(NH4)2CdNi(SCN)6 (P2_1/c); r²SCAN+rVV10; volume: 14.6 Å³/atom; vs experimental value: volume = 15.02 Å³/atom (90 K, diffraction)
kesterite-type ZnAg2GeSe4, v_Ge; r²SCAN with HSE06 band edges (remark: further charges may be stable); zero phonon line (electron capture at charge +1): 0.75 eV; relaxation energy (electron capture at charge +1): 0.64 eV
CaBeSi2N4 (I-4); DFT (PBEsol); lowest optical phonon at the zone centre (negative if imaginary): 216.2 cm⁻¹; mean electronic relative permittivity: 5.212; long-wavelength refractive index (mean over directions): 2.283; birefringence (extraordinary less ordinary index): -0.014
Ta4MnS8 (P6_3/mmc); Meep, on r²SCAN+rVV10; wire-grid extinction ratio at 365 nm: 19.1 dB; wire-grid transmittance at 365 nm: 71 %
Cd3Ca2O5 (C2/m); hybrid DFT (HSE06); calculated band gap: 2.31 eV
Li2HfO3 (lithium hafnate) (C2/c), F_O, 8f site at (0.23, 0.42, 0.51), most favorable growth conditions for the defect; r²SCAN with HSE06 band edges (remark: further charges may be stable); formation energy with Fermi level at valence band top (charge +1): -3.98 eV; formation energy with Fermi level at valence band top (charge 0): 1.36 eV; formation energy with Fermi level at valence band top (charge -1): 7.91 eV; formation energy with Fermi level at valence band top (charge -2): 14.14 eV
SnGe3S4 (Pm), calculated at 300 K; r²SCAN+rVV10; lattice thermal conductivity: 3.6 W/(m K); isotopically pure lattice thermal conductivity: 3.8 W/(m K); lattice thermal conductivity in 100 nm grains: 2.7 W/(m K); lattice thermal diffusivity: 2.0 mm²/s; isochoric heat capacity: 1.77 MJ/(m³ K); heat capacity weighted anharmonic linewidth percent of frequency: 1.5
NbBa3As3O (Pnma); r²SCAN+rVV10; volume: 31.6 Å³/atom